First-principles data

1. B$_6$NP$_4$As in #156: PET-MAD-S 1.6 (machine-learned potential) C44 122.1 GPa, ν$_H$ 0.218, Vickers hardness H$_V$ from an empirical formula 18.03 GPa, speed of sound (longitudinal, polycrystalline) 9.793 km s⁻¹, polycrystalline shear wave velocity 5.878 km s⁻¹, elastic Debye temperature θ$_D$ 867.3 K
2. TeO$_3$ (tellurium trioxide) in #52: r2SCAN E$_g$ (r2SCAN, no SOC) 2.20 eV [experimental value: TeO3 (R-3c): optical gap = 3.1 eV (at an unstated temperature, by diffuse reflectance)]